Calculated properties

| Formula | Symmetry | System | Functional | Remark | Result | measured |
|---|---|---|---|---|---|---|
| monoclinic hafnium oxide | - | Cu–C defect pair (Cu_i–C_O) | DFT-r2SCAN | C_O–Cu_i(+5) may not be converged; a level of C_O–Cu_i may be missing | metastable (6+/5+) CTL above the VBM 0.34 eV | - |
| triclinic C28H34CdN6O10 | P-1, #2 | - | r2SCAN+rVV10 | - | electron effective mass at 3° from the normal to the ac plane 12 m0; m_e* (20° from [101]) 29 m0 | - |
| rhombohedral H6Rb2SiZn(01-12) surface | R-3m, #166 | - | DFT-r2SCAN | - | surface energy 0.1 J/m^2 | - |
| rhombohedral ordered Ba0.5Sr0.5PbBr | R-3m, #166 | 2/2 superlattice | SevenNet-l3i5 (machine-learned potential) | - | Voigt–Reuss–Hill shear modulus 4.80 GPa; VRH-averaged elastic modulus E 13.50 GPa; stiffness matrix element C11 34.22 GPa; stiffness matrix element C12 27.02 GPa; stiffness matrix element C13 19.93 GPa; stiffness matrix element C33 24.54 GPa | - |
| monoclinic BaGa2Pd2 | C2/c, #15 | - | DFT-r2SCAN | - | average QTAIM atomic volume of Ba 27.0 Å3; average QTAIM atomic volume of Pd 23.2 Å3; average QTAIM atomic volume of Ga 19.1 Å3 | - |
| trigonal In3Rh2(0001) surface | P-3m1, #164 | 16.4 Å thick film | TASK | - | electron work function 4.2 eV | - |
| hexagonal AgCuGa | P-6m2, #187 | - | SevenNet-0 (machine-learned potential) | - | incompressibility 90 GPa | - |
| monoclinic CaF5V | C2/c, #15 | - | DFT-HSE06 | - | ion-clamped dielectric constant 2.13; index of refraction 1.46; optical anisotropy Δn 0.044; reflectivity below the band gap 0.035; electronic contribution to the polarizability 6.61 Å³ per formula unit | - |
| Pt2Bi3 | P63/mmc | - | DFT-r2SCAN | - | formation energy from the elements -0.2 eV/atom | - |
| Hf5Co3 | P63/mcm | - | DFT-r2SCAN | - | volume per atom 17 Å³ per atom | - |
| rhombohedral Cs2Mo3O12Pa | R-3m, #166 | - | DFT-r2SCAN | - | Pa atomic magnetic moment μ(Pa) 0.06 μB; Mo atomic magnetic moment μ(Mo) 0.18 μB | - |
| hexagonal In3IrPd2Y3 | P-62m, #189 | - | DFT-r2SCAN | - | perceptual lightness L* 73; CIELAB a* (+ red, − green) 3; CIELAB yellow-blue coordinate b* -3; CIELAB chroma C* 4 | - |
| PtAu2Zn | P4mm | - | DFT-r2SCAN | - | theoretical band gap with SOC 0.00 eV | - |
| rhombohedral Cr3Cu2HfSe8 | R-3m, #166 | - | DFT-r2SCAN | - | average Cu vibrational frequency ω_av 138 cm-1; average Cr vibrational frequency ω_av 208 cm-1; average Hf vibrational frequency ω_av 98 cm-1; average Se vibrational frequency ω_av 159 cm-1 | - |
| orthorhombic CCo2GeY | Cmcm, #63 | - | DFT-r2SCAN | - | average QTAIM atomic volume of Y 13.6 Å3; average QTAIM atomic volume of Co 12.5 Å3; average QTAIM atomic volume of Ge 16.5 Å3; average QTAIM atomic volume of C 12.5 Å3 | - |
| rhombohedral scandium(III) telluride (Sc2Te3) | R-3c, #167 | - | r2SCAN+rVV10 | - | elastic constant C11 82.3 GPa; elastic constant C12 33.7 GPa; elastic constant C13 41.1 GPa; elastic constant C33 90.0 GPa; elastic constant C44 34.1 GPa; elastic constant C14 -6.3 GPa | - |
| WIr3Co2 | - | (110) film, about 8 Å thick (on the ordered crystal's own axes), with Ni for the outermost Co | PBEsol+DMFT | - | largest long-lived d-shell local moment in the paramagnetic state 0.497 μB; largest equal-time local magnetic moment of any d shell 1.544 μB; effective mass enhancement 1.418 | - |
| tetragonal NbPdSi | I4mm, #107 | - | DFT-PBEsol | - | softest optical mode frequency at q = 0 (negative if unstable) 125.9 cm-1; ρ_ab (phonon-limited, 300 K) 51.10 micro-ohm cm; ρ_c (phonon-limited, 300 K) 138.0 micro-ohm cm; electron-phonon coupling constant λ 1.155; mean free path l_e of conduction electrons at 300 K 2.997 nm | - |
| orthorhombic tantalum(V) nitride (Ta3N5) | Cmcm, #63 | - | DFT-PBEsol | - | formation energy from the elements -1.2 eV/atom | formation enthalpy = -849.8 kJ/mol (powder, high-temperature oxide melt drop solution calorimetry) |
| L12 Ni3Si(110)/cubic Sc2O3(110) interface | - | - | r2SCAN+rVV10 with HSE06 band edges | this method failed a lab check: a barrier's change between two metals on one substrate | Φ_Bn 2.15 eV; Φ_Bp 3.54 eV | - |
| tetragonal ordered Ta0.5Nb0.5C | P4/mmm, #123 | - | DFT-r2SCAN | - | electrical resistivity at 300 K 22 micro-ohm cm | - |
| orthorhombic Cm3PS2 | Immm, #71 | - | DFT-r2SCAN | - | total moment μ_tot 0.00 μB per formula unit | - |
| triclinic FKO4SSn | P-1, #2 | - | DFT-r2SCAN | - | strongest IR peak position 1049 cm-1; intensity of the strongest infrared line 1351 km/mol; sum of infrared (IR) band intensities 4704 km/mol; maximum polar LO phonon wavenumber 1219 cm-1 | - |
| triclinic Al4O11Y4 | P1, #1 | O vacancy (V_O), Wyck. 1a, frac. coords. 0.22 0.84 0.71 | r2SCAN with HSE06 band edges | The perfect crystal gains by a distortion that a defect or a carrier set off in another calculation, so it is probably unstable at 0 K, and these numbers are for the undistorted form | free-to-bound emission linewidth at 300 K (hole capture in charge state -1) 0.51 eV | - |
| tetragonal silicon diselenide (SiSe2) | I-42d, #122 | at T = 300 K | r2SCAN+rVV10 | - | cubic anharmonic force as a percentage of the harmonic force at classical thermal displacements 15; four-phonon percentage of the total scattering rate of heat-carrying phonons 10; Wigner coherence term as a percentage of total κ_L 1 | - |
| rock-salt cesium fluoride | - | - | r2SCAN+D4 | - | incompressibility 27 GPa | bulk modulus = 23.5 GPa (NaCl structure, 298 K, adiabatic) |
| trigonal C2P2Ti3V | P-3m1, #164 | - | PET-OMat-S (machine-learned potential) | - | formation energy from the elements -1.0 eV/atom | - |
| SrLaCuSe3 | Cmcm | - | r2SCAN+rVV10 | - | G 13.7 GPa; E 37.6 GPa; Poisson's ratio σ 0.37; crystal density 5.59 g/cm³; bulk modulus 48.1 GPa; universal anisotropy index A^U 48 | - |
| hexagonal OSeSrZn | P63mc, #186 | - | DFT-r2SCAN | - | effective mass of electrons in the (001) plane 0.18 m0; electron effective mass m_e* along the c direction 0.40 m0 | - |
| a-Ta–W–O (25.7 at.% Ta, 2.5 at.% W and 71.8 at.% O) | - | - | DFT-r2SCAN | a learned potential made the glass | static relative permittivity ε_r 18.213 | - |
| tetragonal RuZnZr2 | P4/mmm, #123 | - | DFT-r2SCAN | - | V_zz at the Zr nucleus -0.95 ×10²¹ V/m²; η of the EFG at Zr 0.00; modulus of the zirconium nuclear quadrupole coupling e²Qq/h 4.04 MHz; highest ν_NQR(Zr) 1.21 MHz; V_zz at the Ru nucleus -1.57 ×10²¹ V/m²; η of the EFG at Ru 0.00 | - |
| rhombohedral AuBiTe2 | R-3m, #166 | - | r2SCAN+rVV10 shifted to the HSE06 gap | - | long-wavelength refractive index 3.54; ion-clamped dielectric constant 12.5; optical constant n at 589 nm 4.92; zero-frequency electronic birefringence Δn(0) 0.233; optical anisotropy Δn (589 nm) 0.164; photon energy at which the direct absorption coefficient reaches 1 μm⁻¹ 1.70 eV | - |